formula	volume of the unit cell (experimental) [Å³]
La2CuO4 (Fmmm, Z = 4, diffraction)	382
Sr4Cl6O (P63mc, Z = 2, 293 K, diffraction)	557
BiTe2Pb2AuS3 (Pmmn, 18 atoms per cell, 293 K, diffraction)	474
HoScO3 (Pnma, 20 atoms per cell, diffraction)	245